Computed values

At the r²SCAN level, Cd1 Te2 Zn1 in P-4m2 shows a bulk modulus of 45 GPa. According to r²SCAN, N4 Y3 Zr1 in C2/m has a bulk modulus of 191 GPa. At the r²SCAN level, Ca1 Cu4 Ge1 in F-43m shows a bulk modulus of 102 GPa. At the r²SCAN level, Al2 Mg1 O4 in R-3 shows a bulk modulus of 140 GPa. In the lab, Al2 Mg1 O4 (spinel, Fd-3m) shows a bulk modulus of 196 GPa (from single-crystal elastic constants). According to r²SCAN, Mo2GaC in C2/m has a bulk modulus of 201 GPa. According to r2SCAN+rVV10, O28 Re1 S4 Sb5 in P1 has a bulk modulus of 51 GPa. At the r²SCAN level, Zr2CS MAX phase shows a bulk modulus of 173 GPa. When it is measured, the bulk modulus is 186 GPa (powder, 295 K, synchrotron XRD in a diamond anvil cell to 46 GPa). At the PBEsol level, Al2 Co3 Ga1 in P4/mmm shows a bulk modulus of 197 GPa. According to r2SCAN+D4, α-Fe2O3 in R-3c has a bulk modulus of 219 GPa. Experimentally, it has a bulk modulus of 222 GPa (haematite, 298 K, isothermal, K' fixed at 4.53, X-ray diffraction). According to r²SCAN, N4 O1 Ti5 in Immm has a bulk modulus of 280 GPa. According to r2SCAN+rVV10, P1 Sb3 Sr6 in P2_1/c has a bulk modulus of 32 GPa. At the PBEsol level, In3PAsSb in P3m1 shows a bulk modulus of 53 GPa. According to r2SCAN+rVV10, Ba3 Bi4 Sc2 in C2/m has a bulk modulus of 28 GPa. At the r²SCAN level, Al4 Ge2 Ir1 Y2 in I4/mmm shows a bulk modulus of 101 GPa. According to PBE+D3, rock-salt BaS in Fm-3m has a bulk modulus of 45 GPa. As measured, BaS (Fm-3m) has a bulk modulus of 55.1 GPa (powder, isothermal, pressure derivative assumed 5.5, static compression). According to r²SCAN, Be2AlO2N in R3m has a bulk modulus of 237 GPa. At the r2SCAN+rVV10 level, Ga1 La3 Se6 in Cmc2_1 shows a bulk modulus of 53 GPa. According to SevenNet-0 (machine-learned potential), C1 O3 Sr1 in R3m has a bulk modulus of 48 GPa. In experiments on C1 O3 Sr1 (strontianite, Pnma), the bulk modulus is 58 GPa (isothermal, pressure derivative assumed 4, DAC compression). At the CHGNet 0.3.0+D3(BJ) (machine-learned potential) level, Xe in Fm-3m (at 4 GPa) shows a bulk modulus of 39 GPa. Experimentally, Xe (fcc, Fm-3m) at ambient pressure has a bulk modulus of 3.6 GPa. According to r²SCAN, Mg2 Ni1 Rh1 in Fm-3m has a bulk modulus of 115 GPa. At the r²SCAN level, N2 O6 Sc7 in Cmcm shows a bulk modulus of 189 GPa. At the PET-OMat-S (machine-learned potential) level, LaYGa2Ge2 in P-3m1 (remark: doubtful: this method may have relaxed the cell to another structure than the given one) shows a bulk modulus of 61 GPa. At the PET-MAD-S 1.6 (machine-learned potential) level, Bi1 Zr5 in Cmmm shows a bulk modulus of 89 GPa. According to SevenNet-0 (machine-learned potential), As2 Ge1 La6 in Amm2 has a bulk modulus of 52 GPa.